Calculated properties

hexagonal Ho3CuGeS7 (P63, hexagonal) (for T = 300 K) was studied in DFT (r2SCAN), where its heat-carrier mean free path (median) equals 37 nm, its median group speed of heat-conducting phonon modes equals 2.3 km s⁻¹ and its median relaxation time of heat-carrying phonons equals 14 ps. Within DFT (r2SCAN), the (111) surface of L12 HfAl3 (Pm-3m) (ending in HfAl3 over HfAl3) is found to have a mean tensile surface stress (τ11 + τ22)/2 of 2.9 N/m. Experimentally, MnSn2 (I4/mcm) has a volume of 19.94 Å³/atom (157 K, diffraction). Within PET-OMat-S (machine-learned potential), tetragonal MnSn2 (manganese distannide) (I4/mcm, tetragonal) is found to have a mean atomic volume of 19.3 Å3/atom. Within DFT (r2SCAN), monoclinic Ag2ZnF6 (P21/c, monoclinic) is found to have a zz component of the Ag electric-field-gradient tensor in its principal axis system of -18.0 ×10²¹ V/m², an Ag quadrupolar asymmetry parameter ηQ of 0.30, a zz component of the Zn electric-field-gradient tensor in its principal axis system of 4.79 ×10²¹ V/m², a Zn quadrupolar asymmetry parameter ηQ of 0.59, a magnitude of the Zn quadrupole coupling constant of 14.1 MHz and a highest NQR transition frequency for Zn of 4.00 MHz. Within r²SCAN+rVV10, a neutral Al vacancy in GaAlSb2 (I-42d) (Al-rich) is found to have a ΔEf of 2.70 eV. Within DFT (r2SCAN), orthorhombic CaCu3Ga2 (Cmcm, orthorhombic) is found to have an unscreened intraband plasma energy of 4.28 eV, a lowest of the three principal unscreened plasma energies of 4.08 eV, a lowest volume plasmon energy Ep of 12.65 eV, a negative of the ratio of the real to the imaginary part of the permittivity at 633 nm of 0.57, a solar absorptance of an opaque sample of 36 % and a T_lum (film thickness 10 nm) of 29 %. A F_S center in tetragonal Zn2OS (I-42d, tetragonal) was studied in r²SCAN with HSE06 band edges, where its transition level ε(+1/0) measured from the VBM equals 2.53 eV and its transition level ε(+1/0) measured down from the CBM equals 0.03 eV. Within DFT (r2SCAN), orthorhombic La3AgAu (Cmcm, orthorhombic) is found to have a nearest-neighbour La–Ag distance of 3.22 angstrom and a nearest-neighbour La–Au distance of 3.24 angstrom. orthorhombic EuSbO2I (Cmcm, orthorhombic) was studied in DFT (r2SCAN), where its absolute value of the spin moment μS at the Eu site (SOC included) equals 6.72 Bohr magnetons and its total spin magnetization with SOC equals 6.98 μB per formula unit. Within PET-OMAD-S (machine-learned potential), orthorhombic Mg4SnSe5 (Immm, orthorhombic) is found to have a mean atomic volume of 21.6 Å3/atom. monoclinic BiSbTe3 (P21/m, monoclinic) was studied in r²SCAN+rVV10, where its ΔE(VB1–VB2) equals 0.10 eV. When TlGaSe2 (C2/c) is measured, the density is 6.34 g/cm³ (single crystal, 293 K). Within r²SCAN+rVV10, monoclinic TlGaSe2 (C2/c) is found to have an energy above hull (E_hull) of 0.0 meV/atom, a crystal binding energy relative to isolated atoms of 3.37 eV per atom, a calculated density of 6.47 g/cm³ and an E_form (SOC) of -0.633 eV per atom. Within r²SCAN with HSE06 band edges, Er2Pt on Ge(001) (remark: this method failed its lab check; 4f levels left out) is found to have an n-type Schottky barrier of 0.26 eV and a p-type Schottky barrier of 0.39 eV. Within DFT (r2SCAN), orthorhombic PuNi2GeH (Cmcm, orthorhombic) is found to have a magnitude of the Ge quadrupole coupling constant of 13.7 MHz, a highest NQR transition frequency for Ge of 2.29 MHz, a zz component of the H electric-field-gradient tensor in its principal axis system of 0.67 ×10²¹ V/m², a H quadrupolar asymmetry parameter ηQ of 0.07, a magnitude of the H quadrupole coupling constant of 0.046 MHz and a highest NQR transition frequency for H of 0.036 MHz. Within Eliashberg theory (on r²SCAN's linear response, with PBEsol's spin-orbit correction), monoclinic Sc4Te4Se (C2/m, monoclinic) is found to have a Sommerfeld coefficient γ (r2SCAN, SOC-corrected where applicable) of 14.13 mJ/(mol K²), a r2SCAN superconducting critical temperature from the anisotropic Eliashberg equations with any spin–orbit coupling (SOC) correction applied of 0.3 K, an electron-phonon coupling strength of 0.38, an isotropic Eliashberg Tc of 0.2 K, a defect-free London length λL calculated with r2SCAN, including the spin-orbit correction if any of 84 nm and a clean-limit coherence length (r2SCAN, with any SOC correction) of 2162 nm. NiGe (P4/nmm) (on the lattice of NiSi) was studied in DFT (LDA), where its wavenumber of the lowest-lying optical phonon at the Brillouin zone centre (negative if imaginary) equals 158.7 1/cm. leiteite zinc metaarsenite was studied in r²SCAN+rVV10 and r²SCAN, where its average LO phonon energy equals 56 meV. Within hybrid DFT (HSE06), monoclinic Li3Fe3CrO8 (C2/m, monoclinic) is found to have a theoretical E_gap of 2.03 eV. Experimentally, MnPSe3 (R-3) has a band gap of 2.29 eV (295 K, optical transmission). Within GLLB-SC, rhombohedral MnPSe3 (manganese phosphorus triselenide) (R-3, rhombohedral) (geometry optimized at the r²SCAN+rVV10 level) is found to have a theoretical E_gap of 3.05 eV. Within DFT (r2SCAN), tetragonal FeAg (P4/mmm, tetragonal) is found to have a calculated density of 9.10 g/cm³, a formation energy ΔEcp relative to the most competing phases of 394 meV/atom, a crystal binding energy relative to isolated atoms of 3.37 eV per atom and an electronic density of states at the Fermi level N(EF) of 0.54 per eV per atom. Within r²SCAN and r²SCAN+rVV10, tetragonal AgGaSnSe4 (I-4, tetragonal) is found to have a max. EO coefficient rij of 6.73 pm/V, a maximum electro-optic figure of merit n³r of 143 pm/V and a max. EO figure of merit n³r/εr (εr parallel to the field) of 13.9 pm/V. Within r²SCAN+rVV10, orthorhombic KAgThS3 (Cmcm, orthorhombic) is found to have an energy above hull (E_hull) of 0.0 meV/atom, a crystal binding energy relative to isolated atoms of 4.90 eV per atom, a calculated density of 5.14 g/cm³ and an E_form (SOC) of -1.617 eV per atom. tetragonal Ti4PtBi2 (I4/mcm, tetragonal) was studied in DFT (r2SCAN), where its net spin moment equals 0.57 μB per atom. Within DFT (r2SCAN), tetragonal Mg4CoZn (I4/mcm, tetragonal) is found to have a zz component of the Mg electric-field-gradient tensor in its principal axis system of 1.67 ×10²¹ V/m², a Mg quadrupolar asymmetry parameter ηQ of 0.88, a magnitude of the Mg quadrupole coupling constant of 8.05 MHz, a highest NQR transition frequency for Mg of 2.17 MHz, a zz component of the Co electric-field-gradient tensor in its principal axis system of -2.44 ×10²¹ V/m² and a Co quadrupolar asymmetry parameter ηQ of 0.00.